Q: What unit-cell volume has been measured for Na2SbSO4F3 (Cmce, Z = 8, diffraction)?
A: 1195 Å³.